Computed values

We ran DFT (r2SCAN) on MAX-phase Ti2GaC and found that its net spin moment is 0.00 Bohr magnetons per atom. We ran DFT (r2SCAN) on Zr3Pt4As4 (P-43m) and found that its net spin moment is 0.00 Bohr magnetons per atom. We ran DFT (r2SCAN) on Ba5NiAg (C2/c) and found that its net spin moment is 0.05 Bohr magnetons per atom. When MnZn5 (Cm) is calculated with DFT (r2SCAN), the net spin moment is 0.00 Bohr magnetons per atom. We ran r²SCAN+rVV10 on AlTa4Se8 (F-43m) and found that its net spin moment is 0.00 Bohr magnetons per atom. We ran DFT (r2SCAN) on Zr2CuGa3 (Cm) and found that its net spin moment is 0.00 Bohr magnetons per atom. When WMoMn2 (Fm-3m) is calculated with DFT (r2SCAN), the net spin moment is 0.70 Bohr magnetons per atom. When Eu10MgCd (I4/mmm) is calculated with v2-sregTM, the net spin moment is 6.30 Bohr magnetons per atom. When Nb3Co3N (Fd-3m) is calculated with DFT (r2SCAN), the net spin moment is 0.69 Bohr magnetons per atom. When cubic BaFeO3 (Pm-3m) (+2.4% biaxial strain in the (111) plane) is calculated with r²SCAN-L, the net spin moment is 0.75 Bohr magnetons per atom. In experiments on unstrained BaFeO3 (cubic perovskite, Pm-3m), the saturation moment per atom is 0.7 μB (powder, in a saturating field, magnetisation). When CoIrB4 (Pmm2) is calculated with DFT (r2SCAN), the net spin moment is 0.00 Bohr magnetons per atom. When MgNi9Sb2 (P4/mmm) is calculated with DFT (r2SCAN), the net spin moment is 0.08 Bohr magnetons per atom. We ran DFT (r2SCAN) on Gd4Hf3O12 (P-1) and found that its net spin moment is 0.00 Bohr magnetons per atom. When Pt2Se (Cmcm) is calculated with r²SCAN+rVV10, the net spin moment is 0.00 Bohr magnetons per atom. We ran r²SCAN+rVV10 on BaHCl3 (P2_1/c) and found that its net spin moment is 0.00 Bohr magnetons per atom. We ran DFT (r2SCAN) on Sr3As2O6 (R3c) and found that its net spin moment is 0.00 Bohr magnetons per atom. We ran DFT (r2SCAN) on κ-Hf9Mo4Fe and found that its net spin moment is 0.08 Bohr magnetons per atom. When La7AuBr12 (P-1) is calculated with r²SCAN+rVV10, the net spin moment is 0.00 Bohr magnetons per atom. When CaCuF4 (P2_1/c) is calculated with MVS, the net spin moment is 0.17 Bohr magnetons per atom. We ran r²SCAN+U on Cu2AlRhO4 (P-3m1) and found that its net spin moment is 0.00 Bohr magnetons per atom. When full-Heusler Co2TiGa is calculated with HSE06+D3 (remark: in its own antiferromagnetic order), the net spin moment is 0.00 Bohr magnetons per atom. Experiment gives Co2TiGa (Fm-3m) a saturation moment per atom of 0.2 μB (L2_1). When TaMnIrZn (I-4m2) is calculated with DFT (r2SCAN), the net spin moment is 0.00 Bohr magnetons per atom. When MnS2 (Fd-3m) (on the lattice of TiS2) is calculated with DFT (r2SCAN), the net spin moment is 1.00 Bohr magnetons per atom. When hexagonal Pd2Ge (P-62m) is calculated with r²SCANh, the net spin moment is 0.00 Bohr magnetons per atom. We ran hybrid DFT (HSE06) on MnTeS2 (R-3m) and found that its net spin moment is 1.01 Bohr magnetons per atom. When Y2CoZn16 (R3m) is calculated with DFT (r2SCAN), the net spin moment is 0.00 Bohr magnetons per atom. When La4YTi4N10 (I4mm) is calculated with DFT (r2SCAN), the net spin moment is 0.00 Bohr magnetons per atom. We ran DFT (r2SCAN) on LaAu2O4 (C2/c) and found that its net spin moment is 0.00 Bohr magnetons per atom. We ran r²SCAN+U on Ce2Br5Cl (Pm) and found that its net spin moment is 0.25 Bohr magnetons per atom. When AgGaTe2 (I-42d) is calculated with HSE06+D3, the net spin moment is 0.00 Bohr magnetons per atom. We ran hybrid DFT (HSE06) on SrMn2Sb2 (P-3m1) ((0001)-plane biaxial strain: +2%, cell clamped out of plane) (remark: not the ground state; doubtful: it relaxed to a cell whose proportions differ from the given one's by over 8%) and found that its net spin moment is 2.00 Bohr magnetons per atom. When Na4Cu2TiSnO8 (P-1) is calculated with r²SCAN+U (remark: the magnetic order is undecided), the net spin moment is 0.12 Bohr magnetons per atom.